Values from experiment

formula	unit cell volume (measured) [Å³]
PrCoO3 (Pnma, 20 atoms per cell, diffraction)	218
Mg2Nb2Co2O9 (alloy, P-3c1, Z = 2, 295 K, powder X-ray diffraction)	326